First-principles data

compound	space group	system	method	average volume per atom [Å³ per atom]	lab value
ordered Sn$_{0.875}$Ge$_{0.125}$	P-43m	+1.5% isotropic strain within the (110) plane	GFN1-xTB (tight binding)	33.1	-
Cs$_{2}$BeB$_{2}$O$_{5}$	Imm2	-	r2SCAN+rVV10	16.9	-
platinum diarsenide (PtAs$_{2}$)	Pa-3	-	DFT-PBEsol	17.8	volume = 17.70 Å³/atom (diffraction)
zinc(II) oxide (ZnO)	-	-	DFT-r2SCAN	11.8	volume = 11.80 Å³/atom (diffraction)